First-principles data

When N on O's site in delafossite CuScO2 in R-3m is calculated with hybrid DFT (HSE06) (remark: further charges may be stable), the ε(0/1−) − Ev is 0.57 eV and the Ec − ε(0/1−) is 3.03 eV.
When CaZrGeO5 in C2/c is calculated with DFT-PBEsol, the lowest q = 0 optical phonon frequency ν_opt (minus sign if imaginary) is -41.17 cm^-1, the mean clamped-ion dielectric constant is 3.948 and the long-wavelength refractive index n∞ averaged over polarisation directions is 1.987.
We ran RPA@r²SCAN on RbLiPdF6 in P312 and found that its formation energy is -2.16 eV per atom.
We ran DFT (r2SCAN) on a BaScCo4P4(001) slab in P4/mmm (terminated by a half layer of Ba, with P beneath) and found that its local moment on the cobalt atoms nearest the surface is 0.65 μB.
We ran TASK on WTe2 (tungsten telluride) in R3m ((0001)-plane biaxial strain: +1.5%) and found that its calculated bandgap energy is 0.89 eV. Experimentally, WTe2 (1T' monolayer, Pmn21) has a band gap of 0.06 eV (monolayer, film, doped, ARPES).
When ZrGeO4 (zirconium germanate) in I41/amd ((001)-plane biaxial strain: +1%) is calculated with DFT (r2SCAN), the lowest q = 0 optical phonon frequency ν_opt (minus sign if imaginary) is 121.8 cm^-1, the mean κ_lat (T = 300 K) is 13.71 W m⁻¹ K⁻¹, the lattice thermal conductivity κ⊥ (normal to c) at 300 K is 12.54 W m⁻¹ K⁻¹, the c-axis phonon thermal conductivity κph at T = 300 K is 16.03 W m⁻¹ K⁻¹ and the average κL at 300 K (isotopically pure) is 13.94 W m⁻¹ K⁻¹.
When CoPt2 in P-3m1 is calculated with DFT (r2SCAN), the max. atomic moment is 2.19 μB, the saturation magnetisation μ_0M_s is 0.00 T, the magnitude of the spin polarization at the Fermi level is 0.00 % and the E(lowest non-FM order) − E(FM) is -21 meV per magnetic atom.
When MgZn12 in I4/mmm is calculated with DFT (r2SCAN), the imaginary dielectric function ε2 (interband only) at 0.5 eV is 191, the imaginary dielectric function ε2 (interband only) at 0.75 eV is 120, the imaginary dielectric function ε2 (interband only) at 1 eV is 70, the imaginary dielectric function ε2 (interband only) at 1.25 eV is 48, the imaginary dielectric function ε2 (interband only) at 1.5 eV is 47 and the imaginary dielectric function ε2 (interband only) at 2 eV is 29.